DFT results

- As2CaRh2 (#139): r²SCAN (remark: the magnetic order is undecided) largest atomic moment 0.31 μB, magnetisation 0.00 T, size of the spin polarisation at Fermi level 0.0 %, lead of parallel spins over the best other order -3 meV per magnetic atom
- LuAlO3 (P63/mmc): r²SCAN density 7.35 g/cm³, energy above competing phases 83 meV/atom, cohesive energy 6.82 eV/atom; vs measured: LuAlO3 (perovskite, Pnma): density = 8.34 g/cm³ (single crystal)
- ordered Cd0.5Zn0.5Cl2 (#10), nanosheet, thickness 1 layer: PET-OMat-S+D3(BJ) (machine-learned potential) cleavage energy 0.20 J/m2
- ilmenite-type O3SnTi (#148): an independent-particle absorption spectrum (r2SCAN+rVV10, shifted to HSE06's gap) birefringence at 589 nm 0.198, refractive index at 589 nm 2.52, calculated height of the onset of absorption above the band gap 0.48 eV
- Al20CaMo2 (#227): r²SCAN density 3.35 g/cm³, energy above competing phases 21 meV/atom, cohesive energy 3.87 eV/atom, states at Fermi level 0.39 per eV per atom
- calcite-type GaBO3 (R-3c), start: r²SCAN: G0W0 from r2SCAN least direct gap by G0W0 from r2SCAN 7.27 eV, excess of the least direct gap over the band gap by G0W0 from r2SCAN 0.00 eV
- GaHSnSr (#156): r²SCAN formation energy -0.56 eV/atom
- CaNaP2Pt2 (#187): r2SCAN+rVV10 share of sunlight that a flat surface absorbs 42 %, plasmonic quality −ε1/ε2 at 633 nm 1.01, reflectance at 633 nm 56 %
- Zn2SSe (P3m1), -0.5% biaxial strain in the (0001) plane: Stillinger-Weber (force field) energy relative to the unstrained cell 0.449 meV/atom, mean in-plane stress, positive in tension -0.665 GPa
- TlFeO2 (I-42d): r2SCANh band gap by r2SCANh 3.11 eV, excess of the least direct gap over the band gap by r2SCANh 0.07 eV
- Cl6Cs2SbTl (#12): HSE calculated least direct gap 2.40 eV
- LaRbSe2 (#166), in the unit cell of RbLaS2: GGA-PBEsol calculated smallest direct gap 2.170 eV
- F4FeLi (#2): r2SCAN+U largest atomic moment 4.07 μB, magnetisation 0.29 T, lead of parallel spins over the best other order -71 meV per magnetic atom
- monoclinic zirconium(IV) oxide, at 3 GPa: GGA-PBEsol (remark: without LO-TO splitting) highest zone-center phonon frequency 743 cm-1; vs measured: ZrO2 (monoclinic, P21/c) at ambient pressure: highest zone-centre phonon = 757 cm⁻¹ (highest Raman-active mode, Raman spectroscopy)
- calcium hafnium oxide (#74): the learned potential PET-MAD, at its own relaxed structure and not DFT's volume, as a learned potential alone relaxes it 12.84 Å³ per atom, formation energy, as a learned potential alone relaxes it -3.637 eV per atom, energy above rivals, as a learned potential alone relaxes it 23 meV per atom
- HfTaC2 (P4/mmm): PET-OMat-S (machine-learned potential) volume 11.8 Å³/atom
- rhombohedral yttrium oxide fluoride, at 10 GPa: SevenNet-0 (machine-learned potential) lowest optical phonon at the zone centre (negative if imaginary) 135.3 cm⁻¹
- B11 AgZr (#129), (110) surface plane, film thickness 4.9 Å: DFT-LDA calculated band gap 0.00 eV
- Ga7Te8Zn (#160), (11-20) surface plane: r²SCAN surface energy 0.42 J/m2
- ordered Hf0.25Zr0.5Ti0.25O2 (#82), neutral Cu_{i} defect, 24 atoms per supercell, pure elements as reference: GGA-PBEsol (remark: doubtful: it includes the strain energy of another functional's geometry) formation energy 4.08 eV
- Be3Cu2Zr (#191): r²SCAN phonon-limited resistivity at 300 K 16.2 μΩ cm
- Cl10Fe2Hf (#12): r2SCAN+rVV10 density 3.42 g/cm³, energy above competing phases 28 meV/atom, cohesive energy 3.80 eV/atom
- Tl2Au4Se3 (Pmmn): GGA-PBE volume 27.5 Å³/atom
- As2Na2Ti (#72): r2SCAN+rVV10 volume 25.2 Å³/atom
- LiZnNiF6 (P-31c): PBE+U formation energy -2.44 eV/atom
- NaCdP (P4/nmm): r²SCAN static dielectric constant 20.9
- CsCl-type HfPt: GGA-PBE formation energy -0.95 eV/atom; vs measured: HfPt (Cmcm): formation enthalpy = -1.171 eV/atom (experimental value quoted from Gachon et al.)
- La2PdPtP2 (P-6m2): r²SCAN net magnetic moment 0.00 μB/atom
- AcGeTe6 (#8): r2SCAN+D4 volume 32.6 Å³/atom
- InNaSe2 (#12): PET-OMAD-S (machine-learned potential) elastic Debye temperature 242.8 K
- STeW (#160), nanosheet, thickness 1 layer: r2SCAN+D3(BJ)-ATM cleavage energy 0.40 J/m2
- Al2GaPSb2 (#8): PET-OMAD-S (machine-learned potential) shear modulus (Hill average) 31.33 GPa, Young's modulus (Hill average) 79.78 GPa, Poisson's ratio (Hill average) 0.273, Vickers hardness (empirical estimate) 4.731 GPa, longitudinal speed of sound in a polycrystal 4.834 km/s, transverse speed of sound in a polycrystal 2.700 km/s